Simulation summary

According to HISS, Zr2TiSn (space group P4/mmm) has a V/N of 20.9 Å³/atom.
According to r²SCAN+U, RbCo2F6 (space group C2/m) has a V/N of 16.4 Å³/atom.
At the DFT-r2SCAN level, K2Si4O9 (space group P-1) shows a V/N of 15.8 Å³/atom. As measured, K2Si4O9 (P63/m) has a volume of 12.00 Å³/atom (diffraction).
According to DFT-r2SCAN, La3Pd4Ga4 (space group Immm) has a V/N of 20.6 Å³/atom.